We ran DFT (r2SCAN) on LaRu2GeSi [I4mm, tetragonal] and found that its ρ(300 K) is 18.1 μΩ·cm.

When Y2SnTe3 [P-4m2, tetragonal] is calculated with HSEsol, the magnetic moment is 0.00 μB/atom.

When (NO2)PF6 [C2/m, monoclinic] is calculated with optB86b-vdW, the formation energy from the elements is -1.90 eV/atom.

When K3AlH6 [P21/c] is calculated with DFT (PBE), the formation energy from the elements is -0.21 eV/atom.

We ran r2SCAN+U on chromium antimonate [P-42_1m, tetragonal] and found that its volume per atom is 10.8 A^3/atom.

When CaSiF6 [Fm-3m] is calculated with PET-MAD-S 1.6 (machine-learned potential), the bulk modulus K is 70 GPa.

We ran AM05 on TiWTaAl [F-43m, cubic] (on the lattice of TiWMoAl) and found that its lowest zone-centre optic mode frequency (negative when imaginary) is 152.8 cm-1.

We ran DFT (PBE) on delafossite CuAlO2 [R-3m] and found that its calculated bandgap energy is 1.80 eV.

When a free-standing 2D crystal of CoCrS2I2 is calculated with PET-OMat-S (machine-learned potential), the formation energy from the elements is -0.46 eV/atom.

When trirutile-type nickel tantalate is calculated with DFT (r2SCAN), the maximum on-site magnetic moment is 1.66 μB, the magnetization is 0.00 T and the ferromagnetic stabilization energy relative to the lowest competing magnetic order is -7 meV per magnetic atom. Experimentally, it has an ordered moment of 1.6 μB (for Ni, 1.5 K, neutron powder diffraction).

When Sr2WO5 [Pnma] is calculated with DFT (r2SCAN), the magnetic moment is 0.00 μB/atom.

We ran DFT (r2SCAN) on LiCa4SnGe2 [I4/mcm, tetragonal] and found that its ρ_calc is 3.23 g/cc, its atomization energy per atom is 3.30 eV/atom and its density of states at the Fermi level is 0.59 per eV per atom.

We ran DFT (r2SCAN) on Cs2CuRhI6 [Fm-3m] and found that its ρ_calc is 5.56 g/cc, its energy relative to competing phases is 100 meV per atom and its atomization energy per atom is 2.64 eV/atom.

We ran DFT (r2SCAN) on Cs3BiF6 [Fm-3m] and found that its ρ_calc is 4.66 g/cc and its atomization energy per atom is 3.75 eV/atom.

We ran DFT (PBEsol) on LaCuAl3 [I4mm, tetragonal] and found that its resistivity of a square wire of width 8 nm at 300 K is 39.9 μΩ·cm.

We ran DFT (r2SCAN) on W4Fe3Co2Si3 [Amm2, orthorhombic] and found that its ρ_calc is 12.49 g/cc, its atomization energy per atom is 5.99 eV/atom and its density of states at the Fermi level is 0.64 per eV per atom.